1. AlGa2Ge [P4/mmm]: LDA density of states N(E) averaged over approximately E_F ± 0.2 eV 0.386 states/eV per atom
2. C10H20CaN2O8S2 [P-1]: r2SCAN+rVV10 shifted to the HSE06 gap refractive index in the long-wavelength limit 1.60, high-frequency dielectric constant ε_∞ 2.57, index of refraction n for 589 nm light 1.62, long-wavelength refractive-index anisotropy 0.085, birefringence at a wavelength of 589 nm 0.092, ν_d 63
3. LaPt₄Ge₁₂ [#204]: r²SCAN Drude plasma energy 3.6 eV, rms electron speed at E_F 0.37 ×10⁶ m/s, electronic density of states N(E_F) for both spin directions 0.71 per eV per atom, λ 1.24, transport e-ph coupling strength (λ_tr) 1.21, phonon energy ħω where cumulative λ_tr(ω) reaches λ_tr/2 13 meV
4. LaYSc₂Se₄ [#10]: r²SCAN bandwidth of hyperbolic dispersion 0.00 eV, average interband ε₂ between 800 and 2500 nm 5.8
5. BaCr₂P₂ [#139]: r2SCAN + spin-orbit coupling magnetocrystalline anisotropy energy per unit volume 0.33 MJ/m³, magnetic anisotropy ΔE 0.10 meV per magnetic atom
6. α-silver metavanadate [#15]: HSE calculated band gap 3.13 eV
7. Ba2InGa4Ge3 [P-4m2]: r²SCAN calculated band gap 0.00 eV
8. scandium aluminate perovskite: r2SCAN with HSE06 band edges Fermi-level limit for hole doping measured upward from the top of the valence band 0.73 eV, n-type doping limit below the CBM 1.07 eV
9. WO2Br2 [Cc]: r2SCAN+rVV10 shifted to the HSE06 gap index of refraction for b-polarized light (589 nm) 2.42, refractive index along the c axis at 589 nm 2.64, n(589 nm) for E ⊥ bc 3.56
10. BaCu2(PO4)2 [P-1]: r2SCAN+U maximum spin moment within an atomic sphere 0.74 μ_B
11. BaAg₂SiTeSe₃ [#8]: r2SCAN+rVV10 average atomic basin volume of silver from Bader analysis 23.5 Å^3, average atomic basin volume of barium from Bader analysis 27.6 Å^3, average atomic basin volume of silicon from Bader analysis 9.7 Å^3, average atomic basin volume of tellurium from Bader analysis 36.9 Å^3, average atomic basin volume of selenium from Bader analysis 31.9 Å^3
12. Fe₃Sn [#71]: GGA-PBEsol mean atomic volume 12.9 Å3/atom; vs observed: Fe3Sn (P63/mmc): volume 13.98 Å³/atom (diffraction)
13. La₄RhSi [#15]: r²SCAN calculated band gap 0.00 eV
14. Ga4TiO8 [C2/m], interstitial O, in the growth that favours it most: r2SCAN with HSE06 band edges ΔE_f(q = -2) with the Fermi energy at the VBM 7.68 eV
15. TaSn2 [I4/mcm]: r²SCAN DOS(E_F) (with SOC) 0.60 per eV per atom
16. LaNiRhSb2 [P4/nmm]: HSE calculated band gap 0.00 eV